DFT results

| formula | symmetry | functional | plasma frequency [eV] | Fermi-surface rms average of vF [×10⁵ m/s] | product of electrical resistivity ρ and carrier mean free path λ [×10⁻¹⁶ Ω m²] | ωp,min [eV] | max. plasma freq. [eV] | resistivity scaling figure of merit ρλ for the best axis [×10⁻¹⁶ Ω m²] | lab value |
|---|---|---|---|---|---|---|---|---|---|
| YbNb(PO₄)₂ | C2/m | r2SCAN meta-GGA | 0.44 | 0.33 | 117 | 0.24 | 0.54 | 79.4 | - |
| Eu2RhCuIn4 | Amm2 | r2SCAN meta-GGA | 3.43 | 4.02 | 18.8 | 3.21 | 3.77 | 15.2 | - |
| YNi2B2C | I4/mmm | r2SCAN meta-GGA | 4.72 | 3.97 | 9.99 | 4.31 | 4.92 | 9.29 | plasma energy = 4.25 eV (by reflectance and electron energy loss) |
| ScAl3Ge3 | R-3 | r2SCAN meta-GGA | 2.13 | 4.70 | 57.2 | 1.83 | 2.26 | 49.2 | - |